Calculated properties

When ScRhPt2 (P4/mmm) is calculated with r2SCAN meta-GGA, the formation energy is -0.98 eV per atom.
When B2 RuGa (Pm-3m) is calculated with r2SCAN meta-GGA, the volume is 13.5 Å³ per atom. As measured, RuGa (Pm-3m) has a volume of 13.64 Å³/atom (diffraction).
We ran rVV10 on a free-standing 2D crystal of hexagonal graphite (carbon) (thickness of 3 layers) and found that its cleavage energy is 0.47 J/m².
We ran DFT (PBE) on bcc indium and found that its bulk modulus is 33 GPa. As measured, In (tetragonal, I4/mmm) has a bulk modulus of 41.1 GPa (298 K).
We ran r2SCAN meta-GGA on Li4Ge3Te6 (C2) and found that its electronic permittivity is 10.12.
When rhombohedral barium titanate is calculated with r2SCAN, for one domain at 0 K, the size of the longitudinal piezoelectric coefficient d along c is 12.8 pC/N.
We ran HSE06 hybrid DFT on KCuCl3 (C2/m) and found that its volume is 29.6 Å³ per atom. When KCuCl3 (P21/c) is measured, the volume is 24.06 Å³/atom (diffraction).
We ran r2SCAN meta-GGA on orthorhombic MnPd3Ge2 (manganese palladium germanide) (Pnma) and found that its density is 9.55 g/cm³, its energy above competing phases is -6 meV/atom, its cohesive energy is 4.35 eV/atom and its states at Fermi level is 0.29 per eV per atom.
We ran r2SCAN meta-GGA on K2Na4Te5 (Immm) and found that its volume is 33.5 Å³ per atom.
We ran PET-OMat-S (machine-learned potential) on RuCuAl (I4mm) and found that its elastic constant C44 is 95.59 GPa, its Poisson's ratio (Hill average) is 0.357, its longitudinal speed of sound in a polycrystal is 5.372 km/s, its transverse speed of sound in a polycrystal is 2.535 km/s and its elastic Debye temperature is 359.2 K.
When trigonal Ge2TeO6 (P-31m) is calculated with HSE06 hybrid DFT, the volume is 10.9 Å³ per atom.
We ran rev-vdW-DF2 on cubic WReP (tungsten rhenium phosphide) (F-43m) and found that its magnetic moment is 0.00 μB per atom.
When cubic NaYOsH6 (sodium yttrium osmium hydride) (F-43m) is calculated with HSE06 hybrid DFT, the calculated band gap is 4.10 eV.
When tetragonal CaThV2O8 (calcium thorium vanadium oxide) (I-4m2) is calculated with an independent-particle absorption spectrum (r2SCAN, shifted to HSE06's gap), the photon energy at which absorption reaches 1 per μm is 4.77 eV, the electronic permittivity by independent particles is 4.07, the long-wave birefringence by independent particles is 0.168, the long-wave refractive index by independent particles is 2.02, the birefringence at 589 nm, if that lies below the direct gap is 0.182 and the refractive index at 589 nm, if that lies below the direct gap is 2.07.
We ran PBE+U on AgFeZrF7 (Cmcm) and found that its largest spin moment on one atom is 3.790 μB.
We ran DFT (PBE) on orthorhombic Cs2Te3 (cesium telluride) (Fmmm) and found that its density is 4.05 g/cm³, its energy above competing phases is 62 meV/atom and its cohesive energy is 2.44 eV/atom.
When tetragonal TiFeCoSi (titanium iron cobalt silicide) (P4/nmm) (double counting: fixed, kelvin: 600) is calculated with PBEsol+DMFT at 600 K with a fixed double counting, paramagnetic, the paramagnet's gap by DMFT is 0.0 eV, the mass enhancement by DMFT is 1.7, the electronic heat capacity coefficient γ by DMFT, per formula unit is 14.7 mJ/(mol K²), the paramagnet's largest lasting local moment along one axis by DMFT is 0.4 μB and the largest instantaneous local moment along one axis by DMFT is 1.65 μB.
We ran r2SCAN meta-GGA on KHg2 (Imma) and found that its volume is 31.7 Å³ per atom. When it is measured, the volume is 30.55 Å³/atom (diffraction).
We ran r2SCAN+rVV10 on hexagonal LiCa3N (lithium calcium nitride) (P6_3/mmc) and found that its magnetic moment is 0.00 μB per atom.
When rhombohedral Ga6InN7 (gallium indium nitride) (R-3m) is calculated with PET-OMat-S (machine-learned potential), the lowest optical phonon at the zone centre (negative if imaginary) is 64.36 cm⁻¹.
When CsNi2Se3 (R-3m) is calculated with HSE06 hybrid DFT, the calculated band gap is 1.01 eV.
When D022 titanium trialuminide (I4/mmm) is calculated with r2SCAN meta-GGA, the phonon-limited resistivity at 300 K along the best direction in r2SCAN is 9.31 μΩ cm, the ratio of the highest to the lowest resistivity by direction in r2SCAN is 1.09, the phonon-limited resistivity at 77 K by Ziman's formula in r2SCAN is 0.65 μΩ cm, the rise of the phonon-limited resistivity with temperature at 300 K in r2SCAN is 0.42 % per K, the Drude lifetime of the electrons at 300 K in r2SCAN is 26.2 fs and the plasma energy in r2SCAN is 4.42 eV.
When tetragonal CoNiBeSi (cobalt nickel beryllium silicide) (P4/nmm) is calculated with r2SCAN, quasi-harmonic to first order, the mean linear thermal expansion at 300 K by r2SCAN is 9.8 10⁻⁶/K, the mean linear thermal expansion from 300 to 1000 K by r2SCAN is 11.1 10⁻⁶/K, the mean Grüneisen parameter at 300 K by r2SCAN is 1.76 and the thermal pressure coefficient at 300 K by r2SCAN is 6.34 MPa/K.
When HgCdSe2 (P-4m2) is calculated with r2SCAN+rVV10, the bulk modulus is 54 GPa.
We ran RPBE on rhombohedral VWCN (R3m) and found that its density of states within about 0.2 eV of the Fermi level is 0.453 states/eV per atom and its mean Fermi velocity is 4.394 10⁵ m/s.
We ran DFT (PBEsol) on rhombohedral ScAlN2 (scandium aluminum nitride) (R-3m) and found that its shear modulus (Hill average) is 160.4 GPa, its Young's modulus (Hill average) is 391.3 GPa, its elastic constant C11 is 476.2 GPa, its elastic constant C12 is 127.1 GPa and its elastic constant C13 is 94.61 GPa.
When β-tin (-0.8% equibiaxial strain in (001)) is calculated with DFT (PBEsol), the lowest optical phonon at the zone centre (negative if imaginary) is 46.02 cm⁻¹.
When Cs2KLi3Sb2 (R3m) is calculated with r2SCAN meta-GGA, the calculated least direct gap is 1.75 eV.
We ran DFT (PBE) on Mg2Si (Fm-3m) (+3% uniaxial strain along [001], other dimensions held) (remark: doubtful: the gap is so narrow that the bands may be crossed or inverted) and found that its calculated band gap is 0.14 eV. Measurements on unstrained Mg2Si (Fm-3m) find a band gap of 0.78 eV (optical indirect gap).
When NaSbTe2 (R-3m) is calculated with DD-r2SCANH with spin-orbit coupling, the calculated band gap is 1.02 eV. In experiments on NaSbTe2 (alloy, Fm-3m), the band gap is 0.47 eV.
When trigonal MgCd2Se3 (magnesium cadmium selenide) (P3m1) is calculated with DFT (PBEsol), the formation energy is -0.78 eV per atom.
When CsYHgSe3 (Cmcm) is calculated with r2SCAN+rVV10, the density is 5.91 g/cm³, the energy above competing phases is -12 meV/atom and the cohesive energy is 3.79 eV/atom. As measured, it has a density of 5.954 g/cm³ (orthorhombic, single crystal, 153 K, calculated from X-ray cell).